1. trigonal AlGa7S3Se5 (P3m1), at a pressure of 1 GPa: r2SCAN+D3(BJ) calculated minimum direct band gap 1.743 eV
2. HgZnSeTe (I212121), at 8 GPa: PBE0-1/3 calculated minimum direct band gap 2.335 eV
3. 1T-CCl2Sc2: HISS calculated minimum direct band gap 2.446 eV, reciprocal of the direction-averaged inverse hole effective mass 0.965 mₑ
4. Cs2RuO2Cl4 (I4/mmm), (100) surface, 3.6 Å film: HISS+SOC calculated minimum direct band gap 4.088 eV
5. trigonal O6SnTi2(10-11) (P-31m), 12.4 Å thick film: HISS+SOC calculated minimum direct band gap 4.809 eV
6. hcp argon, at a pressure of 4 GPa: MS1 calculated minimum direct band gap 10.36 eV; vs experimental value: Ar (fcc, Fm-3m) at ambient pressure: band gap 14.15 eV
7. Ga2O3 (R3m), -1.5% biaxial strain in the (0001) plane, other dimensions held: B1WC calculated minimum direct band gap 3.750 eV; vs experimental value: unstrained Ga2O3 (β, C2/m): smallest direct gap 4.9 eV (ARPES)
8. monoclinic magnesium niobate (C2/m): DFT-HSE06 calculated minimum direct band gap 5.629 eV, reciprocal of the direction-averaged inverse hole effective mass 2.336 mₑ; vs experimental value: MgNb2O6 (Pbcn): optical gap 4.2 eV (single crystal, 15 K, optical absorption edge)
9. hexagonal CsLa2O4Rb (P-6m2), (0001)-plane biaxial strain: +3%, cell clamped out of plane: revM11 calculated minimum direct band gap 9.589 eV
10. trigonal BeMg2Se2Te (P3m1): SCAN0 calculated minimum direct band gap 4.173 eV
11. HfTiSn2C4 (P3m1), -2% biaxial strain in the (11-20) plane: DD-RSH-CAM+SOC calculated minimum direct band gap 2.020 eV
12. trigonal lanthanum yttrium oxide (P3m1), (0001)-plane biaxial strain: -2.25%, cell clamped out of plane: BLYP calculated minimum direct band gap 4.583 eV
13. trigonal Al2Cd2Se3Te2 (P-3m1): DD-r2SCANH calculated minimum direct band gap 2.094 eV
14. triclinic Hg2S6SnZn3 (P1), -3.6% strain along [100], no Poisson relaxation: DFT (LDA) calculated minimum direct band gap 1.259 eV
15. cubic cesium hydride (Pm-3m): GW (G0W0 from PBE) calculated minimum direct band gap 4.453 eV; vs experimental value: CsH (Fm-3m): band gap 4.4 eV (at zero pressure)
16. monoclinic AsBe2P3Si2 (C2): HSEsol calculated minimum direct band gap 1.691 eV